Simulation summary

crystal	space group	system	method	result	experiment
CrLi3O4	#31	-	r2SCAN	enthalpy of formation -2.2 eV/atom	-
Pb3SnSe4	#221	-	PBEsol	Hill-averaged shear modulus GH 29.72 GPa; modulus of elasticity (Hill average) 75.48 GPa; frequency of the highest optical mode at Γ in the computed cell 98.19 cm-1; Voigt-Reuss-Hill Poisson ratio ν_VRH 0.270; aggregate compressional wave velocity VP 3.467 km/s; S-wave velocity of the polycrystalline material 1.946 km/s	-
NbVNi2B2	P21/m	-	r2SCAN	elastic shear modulus 172 GPa; elastic modulus 426 GPa	-
NbMg2B4	#71	-	r2SCAN	enthalpy of formation -0.3 eV/atom	-
InCuPtMg	#216	-	r2SCAN	average volume per atom 16 Å^3/atom	-
Ba2SmTaO6	R-3	-	the Hubbard-I limit (on PBEsol, with multiplets scaled to measurement)	f-ion oxidation state (Hubbard-I) 3; energy cost of promoting an electron from the occupied bands into the f states within Hubbard-I 4.4 eV	-
LaRbS2	#166	-	r2SCAN+rVV10	average volume per atom 30 Å^3/atom	volume 30.54 Å³/atom (293 K, diffraction)
TaTiTe4	#194	-	r2SCAN+rVV10	net magnetic moment μ 0.1 Bohr magnetons per atom	-
Ni2LaP4	#139	-	r2SCAN	average volume per atom 17 Å^3/atom	-
vacancy-ordered double perovskite SnRb2Br6	-	-	WC	theoretical Eg 1.1 eV	-
Sn2NBr	C2/c	-	HSE06	theoretical smallest direct band-gap energy Eg,dir 1.86 eV	-
GaZrPd2	#225	-	r2SCAN	calculated density 9.42 g/cm3; atomization energy per atom 4.93 eV/atom; DOS(EF) 0.65 per eV per atom	-
ZnTe	#216	-	PBEsol	Hill-averaged shear modulus GH 24.45 GPa; modulus of elasticity (Hill average) 63.23 GPa; elastic constant C11 72.09 GPa; elastic constant C12 40.38 GPa; elastic constant C44 32.69 GPa; frequency of the highest optical mode at Γ in the computed cell 183.9 cm-1	shear modulus 23.5 GPa, Young's modulus 61.1 GPa, C11 71.1 GPa (B3, single crystal, 295 K), C12 40.78 GPa (cubic, single crystal, 298 K, constant E), C44 31.2 GPa (cubic)
MgZn3Cl8	P1	-	LDA	theoretical Eg 4.1 eV	-
ThAsN	#129	-	r2SCAN	calculated density 8.39 g/cm3; atomization energy per atom 6.04 eV/atom; DOS(EF) 0.227 per eV per atom	-
high-temperature hexagonal CuCsCl3	-	-	r2SCAN	calculated density 3.77 g/cm3; energy relative to competing phases 39 meV per atom; atomization energy per atom 3.07 eV/atom; DOS(EF) 0.72 per eV per atom	-
PaTiTc2	Fm-3m	-	r2SCAN	calculated density 11.34 g/cm3; atomization energy per atom 6.26 eV/atom; DOS(EF) 0.92 per eV per atom	-
rutile SnO2	#136	under biaxial strain of -1% in the (001) plane	MACE-MPA-0+D3(BJ) (machine-learned potential)	strain energy per atom 2.170 meV per atom; average in-plane stress (tensile positive) -2.862 GPa	-
KBaP	P-62m	-	r2SCAN	average volume per atom 33 Å^3/atom	-
Li2TaNbO4	P-6m2	-	r2SCAN	enthalpy of formation -2.6 eV/atom	-
CrB-type NiB	-	-	PBEsol	average volume per atom 8 Å^3/atom	volume 8.02 Å³/atom (diffraction)
hunchunite (PbAu2)	-	-	PBEsol	Hill-averaged shear modulus GH 23.03 GPa; modulus of elasticity (Hill average) 64.41 GPa; elastic constant C11 129.7 GPa; elastic constant C12 93.42 GPa; elastic constant C44 27.03 GPa; Voigt-Reuss-Hill Poisson ratio ν_VRH 0.398	-
TlNaO	#11	start: HSE06	G0W0 from HSE06 with spin-orbit coupling	theoretical Eg 2.4 eV	-
Ba7Ga2(PO4)6	R3	-	r2SCAN	net magnetic moment μ 0.0 Bohr magnetons per atom	-
tetragonal MoB	-	-	PET-OMAD-S (machine-learned potential)	average volume per atom 10 Å^3/atom	volume 10.23 Å³/atom (diffraction)
RbAuC4	P6/mmm	wavelength: 1064, thickness: 10	PBE	minimum plasma energy over polarizations 0.50 eV; width of the transparency window above the lowest plasmon 0.33 eV; reflectance (1064 nm) 60 %; negative of the ratio of the real to the imaginary part of the permittivity at 1064 nm 2.46; L* 58; color coordinate a* -1	-
Al3AsSb2	#156	-	PBEsol	S-wave velocity of the polycrystalline material 2.766 km/s; Debye temperature (elastic) 305.1 K	-
TlEu3C	#221	-	r2SCAN	calculated density 8.18 g/cm3; energy relative to competing phases 200 meV per atom; atomization energy per atom 3.37 eV/atom; DOS(EF) 1.82 per eV per atom	-
AgHF2	R-3m	-	PBE	frequency of the lowest Γ-point optical mode (negative values denote imaginary frequencies) 101.3 cm-1; relative permittivity εr (electronic contribution, averaged over directions) 2.333; directionally averaged long-wavelength refractive index 1.527	-
Ga4As2Se3	#44	-	HSE06	net magnetic moment μ 0.0 Bohr magnetons per atom	-
ZrCu	P4/nmm	-	MACE-MPA-0 (machine-learned potential)	average volume per atom 18 Å^3/atom	-
Be2B2O5	#46	-	HSE06	theoretical Eg 7.2 eV	-